First-principles data

Within PBEsol+DMFT, V2CAs2 (R-3m) (+1.5% biaxial strain in the (0001) plane, other dimensions held) is found to have an electronic specific-heat coefficient γ of 9.440 mJ/(mol K²).
KRuO₃ (P2₁/m) was studied in PBEsol+DMFT, where its electronic specific-heat coefficient γ equals 15.420 mJ/(mol K²).
TiNiAgAl (F-43m) was studied in PBEsol+DMFT, where its electronic specific-heat coefficient γ equals 6.524 mJ/(mol K²).
Al₅RhPt₂ (P3m1) was studied in PBEsol+DMFT, where its electronic specific-heat coefficient γ equals 8.496 mJ/(mol K²).
Experimentally, NbP (I41md) has a Sommerfeld coefficient of 0.15 mJ/(mol K²) (below 10 K, from the heat capacity, on a single crystal). NbP (Pnma) was studied in PBEsol+DMFT, where its electronic specific-heat coefficient γ equals 2.190 mJ/(mol K²).
Measurements on unstrained V2AlC (MAX phase, P63/mmc) find a Sommerfeld coefficient of 9.08 mJ/(mol K²) (low-temperature heat capacity). 211 MAX phase V₂AlC (-0.5% (112̄0) biaxial strain) was studied in PBEsol+DMFT, where its electronic specific-heat coefficient γ equals 7.028 mJ/(mol K²).
Within PBEsol+DMFT, VTiCN (R3m) (at 5 GPa) is found to have an electronic specific-heat coefficient γ of 4.772 mJ/(mol K²).
Ir₄Ni (I4/m) was studied in PBEsol+DMFT, where its electronic specific-heat coefficient γ equals 17.995 mJ/(mol K²).
Within PBEsol+DMFT, Hf₄Ni₃ (P6/mmm) is found to have an electronic specific-heat coefficient γ of 11.991 mJ/(mol K²).
Within PBEsol+DMFT, Ni2CuAuTe8 (C2/m) is found to have an electronic specific-heat coefficient γ of 17.65 mJ/(mol K²).
Within PBEsol+DMFT, ZrTiZnGa (I4̄m2) (-1.2% (001) biaxial strain) is found to have an electronic specific-heat coefficient γ of 9.036 mJ/(mol K²).
Within PBEsol+DMFT, a (112̄0)-oriented CoCu₃ surface (P6̄m2) (film thickness 5.0 Å) is found to have an electronic specific-heat coefficient γ of 65.88 mJ/(mol K²).
Within PBEsol+DMFT, ZnHfPtPd (F-43m) (on the lattice of MgHfPtPd) is found to have an electronic specific-heat coefficient γ of 5.024 mJ/(mol K²).
Within PBEsol+DMFT, TiCo6Si5 (Cmmm) is found to have an electronic specific-heat coefficient γ of 42.62 mJ/(mol K²).
Within PBEsol+DMFT, HfNi2Si2 (I4/mmm) (+0.75% uniaxial strain along [100]) is found to have an electronic specific-heat coefficient γ of 5.655 mJ/(mol K²).
Within PBEsol+DMFT, ZrNi₂Si₂ (I4/mmm) is found to have an electronic specific-heat coefficient γ of 6.360 mJ/(mol K²).
Within PBEsol+DMFT, Co₂Ag₂Ru₃ (Cm) is found to have an electronic specific-heat coefficient γ of 45.038 mJ/(mol K²).
Within PBEsol+DMFT, a (100) film of CaCo4As2 (about 14 Å thick (on the ordered crystal's own axes)) is found to have an electronic specific-heat coefficient γ of 44.289 mJ/(mol K²).
Within PBEsol+DMFT, RhGeO₄ (Cmmm) is found to have an electronic specific-heat coefficient γ of 13.956 mJ/(mol K²).
The (001) surface of RuP3 (P-1) (10.9 Å film) was studied in PBEsol+DMFT, where its electronic specific-heat coefficient γ equals 2.272 mJ/(mol K²).
CdNiSnSe₄ (I4̄) (same cell size and shape as CdZnSnSe₄) was studied in PBEsol+DMFT, where its electronic specific-heat coefficient γ equals 45.654 mJ/(mol K²).
In the lab, Nb3Sn (Pm-3n) shows a Sommerfeld coefficient of 54 mJ/(mol K²) (0 K, sintered powder, in 52 kG field). A15 Nb₃Sn (Pm3̄n) was studied in PBEsol+DMFT, where its electronic specific-heat coefficient γ equals 21.684 mJ/(mol K²).
Hf₃FeNi₂ (P4/mmm) was studied in PBEsol+DMFT, where its electronic specific-heat coefficient γ equals 13.794 mJ/(mol K²).
Within PBEsol+DMFT, a (110)-oriented VIrCoAl surface (F4̄3m) (film thickness 6.2 Å) is found to have an electronic specific-heat coefficient γ of 15.280 mJ/(mol K²).
Within PBEsol+DMFT, CoNi₂Te₂ (Ibam) is found to have an electronic specific-heat coefficient γ of 8.815 mJ/(mol K²).
W2RuNi (P4/mmm) was studied in PBEsol+DMFT, where its electronic specific-heat coefficient γ equals 6.172 mJ/(mol K²).
NaNiTl₂F₆ (I4/mmm) (same cell size and shape as NaPdTl₂F₆) was studied in PBEsol+DMFT, where its electronic specific-heat coefficient γ equals 8.33 mJ/(mol K²).
Within PBEsol+DMFT, HfCo2Al (P4/mmm) is found to have an electronic specific-heat coefficient γ of 12.828 mJ/(mol K²).
Within PBEsol+DMFT, a (101̄0)-oriented NiWP₂ surface (P6₃/mmc) (film thickness 5.7 Å) is found to have an electronic specific-heat coefficient γ of 8.928 mJ/(mol K²).
Zr₂CrAu (Fm3̄m) was studied in PBEsol+DMFT, where its electronic specific-heat coefficient γ equals 17.028 mJ/(mol K²).
PtNiGe (P4/nmm) was studied in PBEsol+DMFT, where its electronic specific-heat coefficient γ equals 0.939 mJ/(mol K²).
Within PBEsol+DMFT, IrCoAl₂ (P4/mmm) (+3% (001) biaxial strain) is found to have an electronic specific-heat coefficient γ of 7.896 mJ/(mol K²).